Computed values

LiCa3GdPd11O16 (space group Cm, monoclinic)
functional: DFT (r2SCAN)
V/N: 11.9 Å^3/atom

CaAg2MnBr6 (space group R-3, rhombohedral)
functional: r²SCAN+U+rVV10
V/N: 27.5 Å^3/atom

BaPd5Ag7 (space group Imm2, orthorhombic)
functional: DFT (r2SCAN)
V/N: 18.4 Å^3/atom

ordered Sn0.5Ge0.25Si0.25 (space group P-4m2, tetragonal), at 8 GPa
functional: GFN1-xTB (tight binding)
V/N: 25.3 Å^3/atom

Li14MnCuO9 (space group P3, trigonal), +3% biaxial strain in the (0001) plane
functional: SevenNet-0 (machine-learned potential)
V/N: 9.9 Å^3/atom

Tl8Br3Cl4 (space group C2/m, monoclinic)
functional: r²SCAN+rVV10
V/N: 34.8 Å^3/atom

La3ZnSn2 (space group Pnma, orthorhombic)
functional: r²SCAN+rVV10
V/N: 30.5 Å^3/atom

Ti2CoCuAl4 (space group R-3m, rhombohedral), -1% biaxial strain in the (11-20) plane
functional: SevenNet-l3i5 (machine-learned potential)
V/N: 13.9 Å^3/atom

1T-molybdenum(IV) sulfide
functional: optB86b-vdW
V/N: 17.6 Å^3/atom
measured: MoS2 (R3m): volume = 17.73 Å³/atom (diffraction)

C14H18Br2At2N2 (space group P-1, triclinic), -1.5% uniaxial strain along [100]
functional: DFT (r2SCAN)
V/N: 13.2 Å^3/atom

Ta3Al (space group Cmcm, orthorhombic)
functional: revTPSS
V/N: 17.0 Å^3/atom

Sc8P3NSe4 (space group R-3m)
functional: DFT (r2SCAN)
V/N: 18.6 Å^3/atom

Ni2PtO4 (space group Imma, orthorhombic)
functional: r²SCAN+U
V/N: 11.0 Å^3/atom

Ca2PtNiGe2 (space group P-4m2, tetragonal)
functional: MS-B86bl
V/N: 20.6 Å^3/atom

Sr3Al2As4 (space group C2/c, monoclinic), +1.5% biaxial strain in the (100) plane
functional: PET-OMat-S (machine-learned potential)
V/N: 28.0 Å^3/atom

PbIn2S4 (space group Pnma, orthorhombic)
functional: DFT (r2SCAN)
V/N: 22.6 Å^3/atom
measured: volume = 22.13 Å³/atom (diffraction)

SmCdTl (space group P63/mmc, hexagonal)
functional: DFT (r2SCAN)
V/N: 26.0 Å^3/atom

NiAs-type aluminium phosphide
functional: OFR2
V/N: 16.0 Å^3/atom

Ba2(O2)F2 (space group P21/c, monoclinic)
functional: DFT (r2SCAN)
V/N: 18.8 Å^3/atom

Sr3ScZn4 (space group P4/mmm, tetragonal)
functional: DFT (r2SCAN)
V/N: 25.9 Å^3/atom

K4AuHI2 (space group P2/m)
functional: r²SCAN+rVV10
V/N: 36.6 Å^3/atom

Bi4SiSe7 (space group P-3m1, trigonal)
functional: r²SCAN+rVV10
V/N: 27.6 Å^3/atom

GaCr4S8 (space group F-43m, cubic)
functional: DFT (r2SCAN)
V/N: 18.5 Å^3/atom

R-13 (CClF3) (space group Cmc21, orthorhombic), at 2 GPa
functional: r²SCAN+D3(BJ)
V/N: 13.7 Å^3/atom